{"compound": "ordered In0.25Al0.75Sb", "space_group": "No. 121", "system": "(100) plane strained biaxially by +2%, remaining dimensions unchanged", "method": "DD-r2SCANH", "calculated smallest direct gap [eV]": 1.457}
{"compound": "AlGa2N3", "space_group": "No. 156", "system": "(0001) plane strained biaxially by -2%", "method": "evGW0@r2SCAN", "calculated smallest direct gap [eV]": 4.289, "experiment": "AlGa2N3 (alloy, P63mc): band gap 4.09 eV (film, photoluminescence peak)"}